B1 lithium chloride, +3% biaxial strain in the (110) plane
functional: DFT (PBEsol)
atomic volume: 17 A^3/atom
expt.: unstrained LiCl (Fm-3m): volume 17.00 Å³/atom (diffraction)

cubic magnesium stannide
functional: DFT (PBE)
magnetic moment: 0.0 μB/atom

barium iodide (BaI2) (Fm-3m, no. 225)
functional: r²SCAN+rVV10
atomic volume: 47 A^3/atom
expt.: BaI2 (Pnma): volume 42.18 Å³/atom (diffraction)

HgNaO (P4/nmm, no. 129)
functional: HSE06 hybrid DFT
calculated Eg^dir: 2.81 eV
density ρ: 5.94 g/cm³
energy above the convex hull of competing phases: 82 meV per atom